CuGa₃As₂Te₂ (P4̄m2, #115) was studied in r2SCAN+rVV10, where its linear strain along a (%) per 1% increase in volume equals 0.34 and its percent c-axis strain at 1% volumetric strain equals 0.32. PdAg₂Au₈ (C2/m, #12) was studied in DFT (r2SCAN), where its shear modulus G equals 27.5 GPa, its elastic modulus (E) equals 77.6 GPa, its Poisson's ratio σ equals 0.41, its theoretical density equals 16.7 g/cm^3, its B equals 147 GPa and its elastic anisotropy index Aᵁ equals 0.97. Within DFT (r2SCAN), FeRh₄Zn₂Ga (P4/mmm, #123) is found to have a Fe-3d N(EF) per eV per Fe atom of 0.27, a Rh-4d N(EF) per eV per Rh atom of 0.46, a Zn-3d N(EF) per eV per Zn atom of 0.012, a Ga-4s N(EF) per eV per Ga atom of 0.028 and a Ga-4p N(EF) per eV per Ga atom of 0.12. Within r2SCAN+rVV10 shifted to the HSE06 gap, C₁₂H₂₄Br₂FeN₂₄O₆ (P1̄, #2) is found to have a long-wavelength refractive index of 1.90, an electronic contribution to the dielectric constant of 3.61, a real refractive index (589 nm) of 1.93, a birefringence in the long-wavelength limit of 0.506, a birefringence at 589 nm of 0.645 and a direct absorption edge (α = 1 μm⁻¹) of 1.91 eV. Within r2SCAN+rVV10, C₁₀H₁₂ClNO₂ (P1̄, #2) is found to have a stiffness matrix element C11 of 16.1 GPa, a stiffness matrix element C12 of 9.2 GPa, a stiffness matrix element C13 of 7.2 GPa, a stiffness matrix element C22 of 17.5 GPa, a stiffness matrix element C23 of 5.5 GPa and a stiffness matrix element C33 of 35.3 GPa. Within r2SCAN+rVV10, Sr₇Bi₃O₂ (I4/mmm, #139) is found to have a Sr RMS displacement per axis at 298 K of 0.112 Å, a Bi RMS displacement per axis at 298 K of 0.104 Å and an O RMS displacement per axis at 298 K of 0.109 Å. Sr₃ZnSi₂ (P2₁/c, #14) was studied in DFT (r2SCAN), where its me* (DOS) equals 2.6 mₑ, its effective density of states at the conduction band edge at 300 K equals 1.1e+20 per cm³, its energy separation between the two lowest conduction bands equals 0.00 eV, its mh* equals 2.9 mₑ, its hole density-of-states effective mass equals 5.8 mₑ and its effective density of states at the valence band edge at 300 K equals 3.5e+20 per cm³. Within r2SCAN+rVV10, SrAl₂Te₄ (P4/nbm, #125) is found to have a shear modulus G of 17.9 GPa, an elastic modulus (E) of 44.5 GPa, a Poisson's ratio σ of 0.24, a theoretical density of 4.69 g/cm^3, a B of 28.3 GPa and an elastic anisotropy index Aᵁ of 0.49. A (101) slab of MnB₄ (Pnnm, #58) was studied in DFT (r2SCAN), where its E_vac − EF equals 4.93 eV. Within DFT (r2SCAN), Ba2SrPd9 (R-3m) is found to have an incompressibility of 96 GPa. Ti₃Nb₃Sb₂ (R32, #155) was studied in DFT (r2SCAN) (remark: metallic, and in good metals electrons carry most of the heat), where its ratio of bulk to shear moduli (K/G) equals 3.17, its longitudinal wave velocity equals 5.31 km s⁻¹, its vt equals 2.50 km s⁻¹, its mean sound speed equals 2.81 km s⁻¹, its Debye temperature equals 320 K and its lower limit of lattice thermal conductivity equals 0.83 W m-1 K-1. Within DFT (r2SCAN), Sc₂Pd₂Au (P4/mbm, #127) is found to have an imaginary part of the interband dielectric function at 3 eV of 13 and an imaginary part of the interband dielectric function at 5 eV of 8.3. Within vdW-DF, Cd2ZnS2Se (Imm2) is found to have an average electron effective mass of 0.11 mₑ. A (101̄0) slab of LaAg₃Al₂ (P6/mmm, #191) (half a plane of Al termination above 2 Ag and, on the other side, half a plane of Al termination above LaAg) was studied in DFT (r2SCAN), where its averaged surface energy E_surf equals 1.18 J/m2 and its average of the principal surface stresses (mean of both faces, tension positive) equals 0.6 N/m. P63/mmc GaSe(0001) on Fm-3m SrSe(100) was studied in r2SCAN+rVV10, where its separation work equals 0.28 J/m2, its minimum interfacial distance equals 3.73 Å and its interface dipole potential equals 0.06 eV. CuAl (Cm) was studied in DFT (r2SCAN), where its volume per atom equals 13.2 A^3/atom. In experiments on CuAl (C2/m), the volume is 14.03 Å³/atom (diffraction).